Calculated properties

Crystal, Symmetry, Case, Method, Remark, Result, measured
α-Al2O3, R-3c, chlorine-on-oxygen substitution (Cl_{O}), PBE0, the host may rearrange around Cl_O(-1), (+/-) transition level above the valence band 8.17 eV, -
BaInGeF, P4/nmm, electrons, HSE06 + SOC, -, "Seebeck coefficient (1e+18 cm⁻³ doping, 900 K) 14 μV/K; Seebeck coefficient (1e+19 cm⁻³ doping, 900 K) 14 μV/K; Seebeck coefficient (1e+20 cm⁻³ doping, 900 K) 11 μV/K", -
Sr2AuZn3, Fmmm, -, DFT (r2SCAN), -, unscreened free-carrier plasma energy ħω_p 5.07 eV; lowest principal unscreened plasma frequency 4.35 eV; lowest-energy plasmon 9.31 eV; −ε_1/ε_2 at 633 nm 1.2; fraction of incident sunlight absorbed by an opaque specimen 28 %; visible light transmittance of a 10 nm film 43 %, -
Sr2PdGe, Amm2, -, DFT (r2SCAN), -, Sr 4d projected DOS at the Fermi level (states/eV per Sr atom) 0.44; Pd 4d projected DOS at the Fermi level (states/eV per Pd atom) 0.22; Ge 4s projected DOS at the Fermi level (states/eV per Ge atom) 0.008; Ge 4p projected DOS at the Fermi level (states/eV per Ge atom) 0.60, -
Sc3Co7B2, R-3m, -, DFT (r2SCAN), -, average Bader volume per Sc atom 10.5 Å³; average Bader volume per Co atom 13.6 Å³; average Bader volume per B atom 8.5 Å³, -
Sc2GaN, R-3m, -, DFT (r2SCAN), -, ε_2 at 0.5 eV excluding the intraband (Drude) term 11; ε_2 at 0.75 eV excluding the intraband (Drude) term 11; ε_2 at 1 eV excluding the intraband (Drude) term 11; ε_2 at 1.25 eV excluding the intraband (Drude) term 10; ε_2 at 1.5 eV excluding the intraband (Drude) term 13; ε_2 at 2 eV excluding the intraband (Drude) term 12, -
CaAgBi, P6_3mc, -, HSE06 + SOC, -, Seebeck coefficient at zero doping and T = 300 K -47 μV/K; Seebeck coefficient at zero doping and T = 600 K -61 μV/K; Seebeck coefficient at zero doping and T = 900 K -70 μV/K, -
stannite Cu2HgGeS4, I-42m, "biaxially strained by -3% in the (110) plane, cell otherwise fixed", HISS, -, calculated band-gap energy 1.73 eV, "unstrained Cu2HgGeS4 (high-temperature orthorhombic, Pmn21): band gap 1.6 eV"
Cs2Mg3SnP4, Cm, -, DFT (r2SCAN), -, shear modulus 23 GPa; Young's modulus 58 GPa, -
Sn4AsTe2S, P2/m, -, r2SCAN+rVV10, -, single-crystal elastic constant C44 42.0 GPa; single-crystal elastic constant C55 38.1 GPa; single-crystal elastic constant C66 27.3 GPa; single-crystal elastic constant C15 -14.2 GPa; single-crystal elastic constant C25 16.1 GPa; single-crystal elastic constant C35 -0.5 GPa, -
Gd3MgO, Pm-3m, -, r2SCAN+rVV10, -, K_0 69 GPa, -
SiH4, I-43m, under biaxial strain of -2.4% in the (111) plane, HSE06+D3, doubtful, directionally averaged hole effective mass (harmonic mean) 1.350 m_0, -
Ca3SiO, Imma, O vacancy, r2SCAN with HSE06 band edges, further charges may be stable, no. of unpaired electrons for defect charge +1 1; no. of unpaired electrons for defect charge 0 0.00, -
12R-Rb2LiFeF6, R-3m, -, r2SCAN+U, -, mean atomic volume 14.2 Å3/atom, volume 14.37 Å³/atom (diffraction)
Au2BiP2, Cmcm, -, DFT (r2SCAN), -, Au 5d projected DOS at the Fermi level (states/eV per Au atom) 0.12; Bi 6s projected DOS at the Fermi level (states/eV per Bi atom) 0.017; Bi 6p projected DOS at the Fermi level (states/eV per Bi atom) 0.93; P 3p projected DOS at the Fermi level (states/eV per P atom) 0.14, -
LiCdBO3, P-1, -, DFT (r2SCAN), -, mean atomic volume 10.9 Å3/atom, volume 10.99 Å³/atom (diffraction)
HfZrPd2Cu2In2, P-4m2, -, DFT (r2SCAN), "metallic, and in good metals electrons carry most of the heat", Pugh ratio (K/G) 3.33; P-wave velocity V_P 4.43 km/s; transverse elastic wave velocity v_t 2.05 km/s; average sound velocity 2.31 km/s; characteristic Debye temperature Θ 268 K; minimal lattice thermal conductivity (k_min) 0.72 W/m-K, -
Cs2PCl6, Fm-3m, -, r2SCAN+rVV10, -, net magnetic moment μ 0.00 Bohr magnetons per atom, -
Zr2RhPd, Amm2, -, DFT (r2SCAN), -, distance between the nearest zirconium and rhodium atoms 2.69 angstrom; distance between the nearest zirconium and palladium atoms 2.78 angstrom, -
Cs2NaLiZn2Se4, C222, -, DFT (PBEsol), -, polycrystalline transverse sound velocity 1.848 km/s; θ_D from the mean sound velocity 205.5 K, -
CaMgO2, R-3m, -, r2SCAN+rVV10, -, net magnetic moment μ 0.00 Bohr magnetons per atom, -
HfZrHgIn, I4/mmm, at 15 GPa, SevenNet-0 (machine-learned potential), -, frequency of the lowest Γ-point optical mode (negative values denote imaginary frequencies) 85.15 1/cm, -
Hg4Te3S, P-4m2, negative charge carriers (e⁻), HSE06 + SOC, -, "Seebeck coefficient (1e+18 cm⁻³ doping, 300 K) -104 μV/K; Seebeck coefficient (1e+19 cm⁻³ doping, 300 K) -54 μV/K", -
K4Co7O16, P21, -, DFT (r2SCAN), -, θ_D from the mean sound velocity 400.6 K, -